First-principles data

Ge₇Si₂C [R3m] by GFN1-xTB (tight binding) → mean atomic volume 21 Å^3/atom
Nb₂VRh [P4/mmm] by r²SCAN → mean atomic volume 16 Å^3/atom
Zr₀.₇₅Hf₀.₂₅O₂ [P2₁/c], randomly mixed alloy by r²SCAN → mean atomic volume 12 Å^3/atom
Na₂Mg₂IO₆ [C2/m] by r²SCAN → mean atomic volume 12 Å^3/atom
YAgSSe [P2₁] by r²SCAN → mean atomic volume 23 Å^3/atom
Sc3NiSi3 [Pnma] by r²SCAN → mean atomic volume 17 Å^3/atom
MoAg₈ [I4/mmm] by HSE06 → mean atomic volume 18 Å^3/atom
Al3BN2P2 [P-4m2], +1.6% biaxial strain in the (001) plane by r²SCAN → mean atomic volume 13 Å^3/atom
TaGaSCl4 [C2] by rVV10 → mean atomic volume 26 Å^3/atom
Y₂Fe₁₇N₃ [P6₃/mmc] by r²SCAN → mean atomic volume 12 Å^3/atom
Tl₂SnTeO₆ [P3̄1c] by r²SCAN+rVV10 → mean atomic volume 17 Å^3/atom
BaSrH₃Cl [C2/m] by PET-OMat-S (machine-learned potential) → mean atomic volume 19 Å^3/atom
Pd₇CuAs₂ [I4/mmm] by r²SCAN → mean atomic volume 16 Å^3/atom
MgCr₅S₈ [I4̄m2] by r²SCAN → mean atomic volume 18 Å^3/atom
Sr₂Ca₂P₂O [I4/mmm] by r²SCAN → mean atomic volume 23 Å^3/atom
Ba₃V₄O₁₃ [C2/c] by PBE0 → mean atomic volume 17 Å^3/atom; vs experiment: volume 16.68 Å³/atom (diffraction)